Simulation summary

Calculations on Magnéli phase V₄O₇ with r2SCAN+U yield a ΔH_f of -2.50 eV per atom. Experiment gives it a formation enthalpy of -2663.6 kJ/mol, or -2.5097 eV/atom (298 K).
Calculations on CsYBr3 in P63/mmc with r2SCAN+rVV10 yield a ΔH_f of -1.97 eV per atom.
With r2SCAN, we obtain for Bi2 Li3 Y1 in No. 164 a ΔH_f of -0.81 eV per atom.
Calculations on Ga1 Sn1 Sr2 in No. 38 with r2SCAN+rVV10 yield a ΔH_f of -0.69 eV per atom.
With PBE, we obtain for B2 Ba1 O5 Zn1 in No. 5 a ΔH_f of -2.41 eV per atom.
With HSE06, we obtain for Ga1 Na1 O2 in No. 122 a ΔH_f of -1.93 eV per atom.
Calculations on rock-salt CoO with r2SCAN yield a ΔH_f of -1.07 eV per atom. When it is measured, the formation enthalpy is -237.9 kJ/mol.
Calculations on Cs2 Li1 S4 Ta1 in No. 70 with r2SCAN yield a ΔH_f of -1.51 eV per atom.
With r2SCAN+rVV10, we obtain for Hg1 Mg7 O18 Ta4 in No. 143 a ΔH_f of -2.94 eV per atom.
Calculations on Cr2 Mn1 O6 in No. 2 with r2SCAN+U yield a ΔH_f of -1.96 eV per atom.
With HSE06, we obtain for Li3Sb in Fm-3m a ΔH_f of -0.73 eV per atom.
With PBE, we obtain for In1 N1 Y3 in No. 221 a ΔH_f of -1.03 eV per atom.